DFT results

Crystal	Space group	System	Method	Remark	Result	experiment
orthorhombic cobalt gallium tin antimonide (CoGaSn2Sb3)	Pmmm	-	r2SCAN+rVV10	-	largest atomic magnetic moment 0.86 μ_B; magnetization 0.00 T; absolute spin polarisation at the Fermi level 0.00 %; lowest energy among non-FM spin configurations, referenced to FM -16 meV per magnetic atom	-
trigonal copper scandium aluminum oxide (CuSc2AlO5)	P3m1	-	HSE06	-	calculated minimum direct band gap 1.484 eV	-
monoclinic copper magnesium indium sulfide (Cu2MgIn2S5)	Cm	-	r2SCAN	-	Δa/a0 in percent at a ΔV/V0 of 1% 0.33; percentage b-axis strain at 1% volumetric strain 0.31; axial strain εc (%) at a volume strain of 1% 0.36	-
a-Sn–In–Zn–O (15.7 at.% Sn, 15 at.% In, 7.7 at.% Zn and 61.6 at.% O)	-	-	r2SCAN with HSE06's shift	a learned potential made the glass	index of refraction at 633 nm 2.105	-
C11H11ClN2O	P21	-	r2SCAN+rVV10 shifted to the HSE06 gap	-	refractive index in the long-wavelength limit 1.83; optical dielectric constant 3.34; index of refraction at 589 nm 1.90; long-wavelength birefringence 0.490; refractive-index anisotropy at 589 nm 0.610; Abbe number Vd 13	-
monoclinic potassium molybdate	C2/m	p-type conduction	r2SCAN + spin-orbit coupling	-	thermoelectric power (TEP) at 600 K with doping of 1e+18 per cubic centimetre 743 μV/K; thermoelectric power (TEP) at 600 K with doping of 1e+19 per cubic centimetre 545 μV/K; thermoelectric power (TEP) at 600 K with doping of 1e+20 per cubic centimetre 348 μV/K; thermoelectric power (TEP) at 600 K with doping of 1e+21 per cubic centimetre 160 μV/K	-
orthorhombic SrPdSn2 intermetallic	Cmcm	Mössbauer hyperfine parameters of 119Sn	r2SCAN	-	average isomer shift relative to CaSnO3 or SnO2 1.94 mm/s	-
BiCu6S6	Cm	-	r2SCAN	-	partial DOS of Bi 6s states at EF per eV and Bi atom 0.16; partial DOS of Bi 6p states at EF per eV and Bi atom 0.051; partial DOS of Cu 3d states at EF per eV and Cu atom 0.50; partial DOS of S 3p states at EF per eV and S atom 0.68	-
triclinic AuSb4P5	P1	-	r2SCAN+rVV10	-	formation energy 0.01 eV atom⁻¹	-
tetragonal SrLaMnWO6	I-4	-	r2SCAN+U	-	valence-band separation Ev1 − Ev2 within the VBM spin channel 0.55 eV	-
trigonal LaMo(PO4)2	P-3m1	-	r2SCAN+U	-	density-of-states mass of conduction electrons 15 mₑ; effective DOS Nc (T = 300 K) 1.5e+21 cm^-3; energy difference from the first conduction band to the next with the same spin 0.00 eV; mh* 4.1 mₑ; hole DOS effective mass 9.8 mₑ; NV (300 K) 7.7e+20 cm^-3	-
a-InGaZnO4	-	point defect Cu_Ga	HSE06	this method missed its lab check; a learned potential made the glass	standard deviation over sites of the vertical charge transition level above the VBM, charge 0 to -1 0.26 eV; standard deviation over sites of the vertical charge transition level above the VBM, charge -1 to 0 0.12 eV; standard deviation over sites of the vertical charge transition level above the VBM, charge -2 to -1 0.43 eV	-
cubic YMgLaAg intermetallic	F-43m	-	PBEsol	-	elastic modulus C44 30.08 GPa; intraband plasma frequency ωp (isotropic average) 3.533 eV; orientationally averaged ρλ figure of merit 14.01 10⁻¹⁶ Ω m²; ν_VRH 0.342; longitudinal wave speed cL in a polycrystal 3.624 km s⁻¹; polycrystalline transverse sound velocity 1.775 km s⁻¹	-
tetragonal zirconium silicon telluride	P4/nmm	p-type conduction	HSE06 + spin-orbit coupling	-	thermoelectric power (TEP) at 600 K with doping of 1e+18 per cubic centimetre -9 μV/K; thermoelectric power (TEP) at 600 K with doping of 1e+19 per cubic centimetre -9 μV/K; thermoelectric power (TEP) at 600 K with doping of 1e+20 per cubic centimetre -10 μV/K	-
rhombohedral Mg2SeTe	R3m	-	PBEsol	-	lowest optical-branch frequency at the BZ center (negative for an imaginary mode) 44.11 cm⁻¹; orientationally averaged electronic relative permittivity εr,∞ 5.309; zero-frequency electronic refractive index (directional average) 2.304	-
hexagonal Sc3Ru2RhGa3 intermetallic	P-62m	-	r2SCAN	-	atomic volume 16.5 Å^3/atom	-
monoclinic NiGa2GeO6	C2/c	at T = 300 K	r2SCAN+U	-	κ_lat 21 W/m-K; lattice thermal conductivity κ_pure of isotopically pure material 22 W/m-K; lattice contribution to the thermal conductivity with 100 nm grains 9.2 W/m-K; thermal diffusivity α (lattice only) 7.3 mm²/s; volumetric heat capacity at constant volume 2.90 MJ/(m³ K); anharmonic linewidth/frequency (heat-capacity-weighted, %) 0.92	-
tetragonal Rb2AsOF5	I4mm	-	PBEsol	-	lowest optical-branch frequency at the BZ center (negative for an imaginary mode) 43.47 cm⁻¹; orientationally averaged electronic relative permittivity εr,∞ 2.128; zero-frequency electronic refractive index (directional average) 1.459; birefringence (ne − no) 0.014	-
tetragonal Sm4Si2O7S3	I4_1/amd	at T = 600 K	r2SCAN	-	wavenumber below which modes carry 50% of the heat in a polycrystal with 100 nm grains 55 cm⁻¹; wavenumber below which modes carry 90% of the heat in a polycrystal with 100 nm grains 272 cm⁻¹	-
SrGaPO	P63mc	at 600 K	r2SCAN	-	wavenumber below which modes carry 50% of the heat in a polycrystal with 100 nm grains 93 cm⁻¹; wavenumber below which modes carry 90% of the heat in a polycrystal with 100 nm grains 173 cm⁻¹	-
rhombohedral calcium rhodium antimonide (Ca2Rh3Sb)	R-3m	lattice fixed to that of Ca2Rh3As	PBEsol	-	basal-plane ρe-ph at 300 K 40.77 uOhm cm; ρph(300 K) along c 21.52 uOhm cm; electron-phonon mass enhancement parameter λ 0.377; electronic mean free path ℓ at 300 K 6.404 nm	-
monoclinic CaCu2 intermetallic	C2/m	-	r2SCAN	-	L* 79; redness (a*) 3; b* value 5; CIELAB chroma C* 6	-
tetragonal SrEuGe2N4	I-4	-	r2SCAN	-	shortest Ge–N distance 1.87 Å; shortest Eu–N distance 2.57 Å; shortest Sr–N distance 2.58 Å	-
orthorhombic SrLa5Zn6 intermetallic	Cmmm	-	r2SCAN	-	bulk modulus 45.4 GPa	-
tetragonal Co2TaAl intermetallic	P4/mmm	-	r2SCAN	-	magnetic moment on the cobalt atom 1.20 μ_B; magnetic moment on the aluminum atom -0.03 μ_B	Co2TaAl (Fm-3m): ordered moment 0.75 μB (for Co)
orthorhombic promethium scandium sulfide (PmScS3)	Pnma	-	r2SCAN	-	avg. Bader charge (Pm) 1.99 e; avg. Bader charge (Sc) 1.88 e; avg. Bader charge (S) -1.29 e	-
cubic ScCu4Zn intermetallic	F-43m	-	r2SCAN	-	real permittivity ε′ at 633 nm -11; ε2 at 633 nm 21	-
monoclinic InGa4AlNP5	Cm	-	LAK	-	calculated minimum direct band gap 0.904 eV	-
orthorhombic LiAl(CN2)2	Pbcn	-	HSE06	-	optical dielectric constant 3.45; optical refractive index 1.86; refractive index anisotropy (Δn) 0.529; electronic zero-frequency reflectivity R(0) 0.090; electronic polarizability αe 8.48 Å³ per formula unit	-
orthorhombic Ba(AsF6)(BF4)	Pnma	(001) surface plane, terminated by a half-occupied layer of F over 2 F, As, a half-occupied layer of F and 2 F	r2SCAN	-	filled surface-state position with respect to the VB maximum 0.60 eV; direction-averaged surface stress (tensile positive) 0.3 N/m	-
Cu3Mg(OH)6Cl2	R-3m	temperature: 300, grain: 50	r2SCAN+U	without scattering by spins	largest principal value of the r2SCAN+U BTE lattice thermal conductivity tensor at 300 K 7.97 W/m-K; orientation-averaged κph at 300 K with all elements monoisotopic (Boltzmann transport, r2SCAN with a Hubbard U correction) 6.47 W/m-K; κph,a (300 K, r2SCAN+U BTE) 5.56 W/m-K; lattice contribution to the thermal conductivity along b at 300 K (Peierls–Boltzmann equation, r2SCAN with a Hubbard U correction) 5.56 W/m-K; r²SCAN+U Boltzmann transport lattice thermal conductivity κ_lat along [001] at 300 K 7.97 W/m-K	-
rhombohedral In2S2Se	R-3m	nanosheet, 2-layer-thick film	r2SCAN+D4	doubtful: the cells may differ in a second way, such as a distortion that only some of them made, so their differences needn't come from the stated change	cleavage energy Ecl 0.17 J m⁻²	-